Computed values

Within r2SCAN+rVV10, CaCl2-type CaBr2 (space group #58) is found to have a formation energy of -2.29 eV per atom. Measurements on it find a formation enthalpy of -161.3 kcal/mol.
Within DFT (LDA), rock-salt NbC (space group #225) (+1.5% uniaxial deformation along [001], cell otherwise fixed) is found to have a density of states within about 0.2 eV of the Fermi level of 0.363 states/eV per atom, a mean Fermi velocity of 8.124 10⁵ m/s, a Drude plasma energy (mean over directions) of 7.549 eV, a Drude plasma energy (in the basal plane) of 7.581 eV, a Drude plasma energy (along c) of 7.483 eV and a resistivity times mean free path, ρλ (mean over directions) of 7.083 10⁻¹⁶ Ω m².
Within DFT (PBE), orthorhombic Cs2ZrO3 (space group #63) is found to have a magnetic moment of 0.00 μB per atom.
tetragonal MgMnPt2 (space group #139) was studied in DFT (r2SCAN), where its volume equals 15.1 Å³ per atom.
Within DFT (r2SCAN), monoclinic LiGd2ZnAl2 (space group #12) is found to have a volume of 20.4 Å³ per atom.
orthorhombic TlOF (space group #44) was studied in hybrid DFT (HSE06), where its calculated least direct gap equals 1.38 eV.
Within DFT (r2SCAN), tetragonal LiOH (space group #142) is found to have a calculated least direct gap of 5.41 eV.
rhombohedral CaCN2 (space group #166) was studied in DFT (r2SCAN), where its electron effective mass equals 0.60 electron masses.
orthorhombic Cs2CuCoS2Cl (space group #66) was studied in DFT (r2SCAN), where its magnetic moment equals 0.00 μB per atom.
Within G₀W₀@HSE06, rhombohedral ScAl3CO4 (space group #160) (start: HSE06) is found to have a least direct gap by G0W0 from HSE06 of 1.54 eV and an excess of the least direct gap over the band gap by G0W0 from HSE06 of 0.00 eV.
Within hybrid DFT (HSE06), orthorhombic Na2H2F3(HF2) (space group #38) is found to have an energy above competing phases of 17 meV/atom.
Within DFT (PBEsol), hexagonal close-packed La is found to have a volume of 34.5 Å³ per atom. In experiments on La (Fm-3m), the volume is 37.13 Å³/atom (diffraction).
quadruple perovskite LaCu3Fe4O12 was studied in r2SCAN linear response, Monte Carlo, where its Néel temperature by linear response equals 566 K. Experiment gives LaCu3Fe4O12 (Im-3) a Néel temperature of 393 K (for Fe, of the Fe moments, together with a charge transfer between Cu and Fe).
orthorhombic Ca2MnCo3Si4 (space group #21) (double counting: fixed, kelvin: 600) was studied in PBEsol+DMFT at 600 K with a fixed double counting, paramagnetic, where its paramagnet's gap by DMFT equals 0.0 eV, its lasting local moment by DMFT equals 2.1 μB and its instantaneous local moment by DMFT equals 2.67 μB.
Ba2NdRuO6 (space group C2/m) was studied in DFT (r2SCAN) (remark: 4f levels left out), where its calculated band gap equals 1.07 eV.
Within DFT (r2SCAN), orthorhombic ThTeCl2 (space group #62) is found to have a magnetic moment of 0.00 μB per atom.
A sheet of ZrSn2S6 (space group C2/m) (2 layers) was studied in rev-vdW-DF2, where its cleavage energy equals 0.29 J/m².
Within DFT (r2SCAN), orthorhombic ScFe4B8 (space group #71) (remark: the magnetic order is undecided) is found to have a largest atomic moment of 2.71 μB, a magnetisation of 0.00 T, a size of the spin polarisation at Fermi level of 0.0 % and a lead of parallel spins over the best other order of -3 meV per magnetic atom.
Within DFT (PBEsol), zinc-blende GaAs (space group #216) is found to have a bulk modulus of 70 GPa. In experiments on it, the bulk modulus is 78 GPa (single crystal, undoped, ultrasound).
tetragonal RbOH (space group #99) was studied in hybrid DFT (HSE06), where its calculated least direct gap equals 5.66 eV.
tetragonal Tm4Pt17Al3 (space group #123) was studied in DFT (r2SCAN), where its density equals 17.63 g/cm³, its energy above competing phases equals 14 meV/atom and its states at Fermi level equals 0.37 per eV per atom.
KNaBe2F6 (space group P1) was studied in r2SCAN+rVV10, where its energy above competing phases equals 28 meV/atom.
Within DFT (r2SCAN), tetragonal Tl2SnSb (space group #129) is found to have a volume of 30.0 Å³ per atom.
tetragonal Mg2Rh (space group #139) was studied in DFT (r2SCAN), where its density equals 4.97 g/cm³, its energy above competing phases equals -35 meV/atom, its cohesive energy equals 3.38 eV/atom and its states at Fermi level equals 0.30 per eV per atom.